With r2SCAN, we obtain for cubic FeBaNaH6 (F-43m, cubic) a mean Bader charge on sodium atoms of 0.87 e, a mean Bader charge on barium atoms of 1.46 e, a mean Bader charge on iron atoms of 0.65 e and a mean Bader charge on hydrogen atoms of -0.50 e.

With r2SCAN+U, we obtain for monoclinic NiGdB5O10 (P21/c, monoclinic) a V/N of 8.9 A^3/atom. In the lab, NiGdB5O10 (P21/c) shows a volume of 8.91 Å³/atom (diffraction).